compound & symmetry & case & theory & remark & result & measured \\
\hline
BePdF4 & I-4 & temperature: 300 & DFT (PBEsol) & - & maximum directional κ$_{lat}$ at T = 300 K from the phonon BTE with PBEsol force constants 9.49 W/m-K; smallest eigenvalue of κ$_{lat}$ (PBEsol, phonon BTE, T = 300 K) 2.33 W/m-K; ratio of highest to lowest directional lattice thermal conductivity at 300 K from the Boltzmann transport equation with PBEsol 4.07; average lattice thermal conductivity of the isotopically pure crystal at 300 K (BTE, PBEsol) 7.15 W/m-K; average phonon linewidth-to-frequency ratio at 300 K from the Boltzmann transport equation with PBEsol 2.0 %; κ$_{C}$/(κ$_{P}$ + κ$_{C}$) at T = 300 K (PBEsol phonon BTE) 2 % & - \\
NaAcSiSe4 & Ama2 & - & r2SCAN meta-GGA & - & ρ$_{calc}$ 5.06 g cm⁻³; formation energy with respect to competing phases -27 meV atom⁻¹; cohesive energy of the solid 4.21 eV atom⁻¹ & - \\
Tl$_{2}$Sr$_{3}$Pb$_{2}$F$_{12}$ & C2/m, #12 & element: F, temperature: 800, vacancies: 0 & PET-MAD corrected by r²SCAN, by classical dynamics & - & log₁₀ of the MD-simulated 800 K F self-diffusivity D* (defect-free lattice, DFT-corrected machine-learning potential, may be an upper limit) -5.90 cm²/s; base-10 logarithm of the partial ionic conductivity of fluorine at 800 K with no defects introduced (value or upper bound) -0.86 log₁₀ of S/cm & - \\
strontium thioaluminate (SrAl$_{2}$S$_{4}$) & I$\bar{4}$, #82 & - & HSE06 hybrid DFT & - & volume 25 Å^3/atom & - \\
Mg$_{2}$RhGe$_{2}$ & P4/mbm, #127 & - & r2SCAN meta-GGA & - & ρ$_{calc}$ 5.79 g cm⁻³; cohesive energy of the solid 3.75 eV atom⁻¹; N(E$_{F}$) 0.18 per eV per atom & - \\
RbBi2O2F3 & Cmcm & - & r2SCAN meta-GGA & - & ρ$_{calc}$ 7.25 g cm⁻³; cohesive energy of the solid 3.87 eV atom⁻¹ & - \\
Sc$_{2}$ReOs$_{3}$ & P6$_{3}$/mmc, #194 & - & DFT (PBEsol) & - & theoretical VBM–CBM gap 0.0 eV & - \\
barium zincate (BaZnO$_{2}$) & Cmcm, #63 & ion: Mn2+ & r²SCAN+U, scaled to measurement & - & Mn²⁺ luminescence energy from r2SCAN+U 2.24 eV & - \\
AgIn$_{3}$SnP$_{4}$ & R3m, #160 & - & r²SCAN+rVV10 & - & theoretical VBM–CBM gap 0.6 eV & - \\
α-germanium telluride & - & - & HSEsol & - & theoretical minimum direct band gap 0.90 eV; ρ$_{calc}$ 6.26 g cm⁻³; formation energy with respect to competing phases 14 meV atom⁻¹ & density 6.14 g/cm³ \\
Lu2VO5 & C2/m & - & r2SCAN meta-GGA & - & theoretical VBM–CBM gap 0.8 eV & - \\
CaZn$_{2}$As$_{2}$ & P$\bar{3}$m1, #164 & at 2 GPa & WC & - & theoretical minimum direct energy gap 0.472 eV & - \\
BiGaN$_{2}$ & P$\bar{4}$m2, #115 & - & DFT-LDA & - & ΔE$_{f}$ 0.2 eV atom⁻¹ & - \\
LaMnSbO & P4/nmm, #129 & - & r2SCAN meta-GGA & - & ρ$_{calc}$ 6.35 g cm⁻³; formation energy with respect to competing phases -114 meV atom⁻¹; cohesive energy of the solid 5.16 eV atom⁻¹ & - \\
Mn$_{2}$TiTcO$_{6}$ & P$\bar{1}$, #2 & - & r²SCAN+U & - & net spin moment 0.0 μB per atom & - \\
LiYbBi & Pnma & - & r²SCAN+rVV10 & - & highest Γ-point phonon frequency without LO–TO splitting 358 cm^-1 & - \\
Rb & I4/mmm & - & AM05 & doubtful & volume 73 Å^3/atom & Rb (Im-3m): volume 88.70 Å³/atom (90 K, diffraction) \\
Sr$_{2}$NiTaO$_{6}$ & C2/c, #15 & u: 12.0, double counting: following, kelvin: 600 & PBEsol+DMFT at 600 K with U = 12 eV, paramagnetic & - & DMFT spectral gap in the paramagnetic state 0.0 eV; largest long-lived local moment along one axis in paramagnetic DMFT 1.0 Bohr magnetons; largest equal-time local moment ⟨m_z²⟩^(1/2) from dynamical mean-field theory (DMFT) 1.40 Bohr magnetons & - \\
Li$_{2}$CGe & P6$_{3}$/mmc, #194 & - & AM05 & doubtful & electronic density of states near the Fermi level (within about 0.2 eV) 0.385 states/eV per atom & - \\
inverse perovskite potassium auride oxide & - & -1% biaxial strain in the (001) plane & DFT (PBEsol) & - & theoretical VBM–CBM gap 0.4 eV & - \\
Cs$_{2}$HgTiCl$_{6}$ & Fm$\bar{3}$m, #225 & - & r²SCAN+rVV10 & - & ρ$_{calc}$ 3.70 g cm⁻³; formation energy with respect to competing phases 118 meV atom⁻¹; cohesive energy of the solid 3.40 eV atom⁻¹ & - \\
BiInSe$_{3}$ & R3m, #160 & - & HSE06 with spin-orbit coupling & - & uniaxial spin fraction at the CB edge (HSE06) 50 %; CBM spin splitting (HSE06) 81 meV; bandgap calculated using HSE06 with SOC 0.96 eV; HSE06 spin-splitting energy ΔE at the VBM 104 meV; Rashba parameter at the conduction band minimum (HSE06) 1.43 eV Å; overall uniaxial spin fraction at the conduction band minimum in HSE06 50 % & BiInSe3 (alloy, R-3m): band gap 0.85 eV (film, optical) \\
GeBi$_{2}$SeTe$_{3}$ & - & two-dimensional structure, two layers, turned 180°, Se over a deeper Te & PET-MAD-S 1.6 (machine-learned potential) & doubtful: it includes the strain energy of another functional's geometry & adhesion energy between the two layers 0.118 J/m² & - \\
BaB$_{2}$S$_{4}$ & Cc, #9 & - & HSE06 hybrid DFT & - & theoretical VBM–CBM gap 3.8 eV & - \\